r²SCAN predicts that tetragonal SnSi$_{5}$ (space group I$\bar{4}$m2, No. 119) (biaxial ε$_{∥}$ = -3%, (001) plane) has a cell length a of 3.851 Å, a cell parameter along the c axis of 17.32 Å, a crystal density of 3.349 g/cm^3, a mean nearest-neighbour (NN) spacing of 2.376 Å, a min. Si–1NN distance of 2.343 Å and a maximum first-shell Si–neighbour separation r$_{max}$ of 2.527 Å.
r²SCAN gives tetragonal K$_{2}$BaFe$_{6}$O$_{11}$ (space group P4bm, No. 100) a largest atom-resolved magnetic moment of 3.54 Bohr magnetons.
MACE-MPA-0 (machine-learned potential) predicts that tetragonal AlZrCSi (space group P4/mmm, No. 123) has an arithmetic mean of the Voigt and Reuss shear moduli of 35.27 GPa, a modulus of elasticity (Hill average) of 95.81 GPa, an elastic constant C$_{11}$ of 210.7 GPa, an elastic constant C$_{12}$ of 141.8 GPa, an elastic constant C$_{13}$ of 42.09 GPa and an elastic constant C$_{33}$ of 175.3 GPa.
r2SCAN+rVV10 gives 6H-PbI$_{2}$ an electron DOS mass of 0.48 m_0, an effective electron mass m$_{n}$* in the direction of lowest mass of 0.27 m_0, a maximum directional electron effective mass of 2.29 m_0, an energy of the next band above the CBM at the same k-point, relative to the CBM of 0.15 eV, a hole density-of-states effective mass of 1.05 m_0 and a smallest principal effective mass of holes of 0.86 m_0.
r²SCAN gives Pb2MgMoO6 (space group Pmn21) a ΔE$_{f}$ of -2.0 eV/atom.
PBEsol+D3(BJ) gives zinc-blende CdSe ((111)-plane biaxial strain: +2.4%, cell clamped out of plane) an electron effective mass m* of 0.04 m_0. Experiment gives CdSe (F-43m) an electron mass of 0.119 m_e (film, doped, 10.5 nm, 4.2 K, cyclotron resonance).
r2SCANh gives orthorhombic BC$_{8}$N (space group Imm2, No. 44) a V/N of 6 Å^3/atom.
r²SCAN predicts that tetragonal K$_{2}$AlF$_{5}$ (space group P4/mmm, No. 123) has a calculated smallest direct gap of 7.48 eV.
r²SCAN gives tetragonal EuPt$_{2}$Si$_{2}$ (space group P4/nmm, No. 129) a shear modulus of 39 GPa and a Young's modulus (Y) of 106 GPa.
PET-OMAD-S (machine-learned potential) gives D022 TiAl3 (space group I4/mmm) (at 3 GPa) a compression modulus of 114 GPa. As measured, TiAl3 (tI8, I4/mmm) at ambient pressure has a bulk modulus of 105.6 GPa (polycrystal, average of single-crystal constants).
PBE+D3(BJ) predicts that a sheet of 2H-WSSe (space group P63mc) (1 layer) has a cleavage energy E$_{cl}$ of 0.6 J m-2.
r²SCAN gives trigonal LuCuSeS (space group P3m1, No. 156) a crystal density of 7.05 g/cm^3, a decomposition energy (negative if stable) of 26 meV per atom and an E$_{coh}$ of 4.87 eV/atom.
r2SCAN+rVV10 gives scheelite-type PbWO4 (space group I41/a) a crystal density of 8.52 g/cm^3, a decomposition energy (negative if stable) of -74 meV per atom and an E$_{coh}$ of 5.92 eV/atom. In the lab, PbWO4 (I41/a) shows a density of 8.46 g/cm³ (given as specific gravity).
VASP (PBEsol) gives 550 °C-annealed GaP with an InP content of 20% and magnesium doping of 10^17.6 cm⁻³ (growth conditions: 720 °C, anion share 1, 10^−1 bar hydrogen) (remark: in holes, at the solubility limit) a log10 doping limit (cm⁻³) of 17.09.
r²SCAN gives orthorhombic LiHoIn$_{2}$ (space group Cmcm, No. 63) a r2SCAN resistivity of a square wire of width 8 nm at 300 K of 40.9 micro-ohm cm.
r2SCAN+D4 gives ε-MoO$_{3}$ a crystal density of 4.76 g/cm^3 and a decomposition energy (negative if stable) of 26 meV per atom. In experiments on MoO3 (orthorhombic, Pnma), the density is 4.692 g/cm³.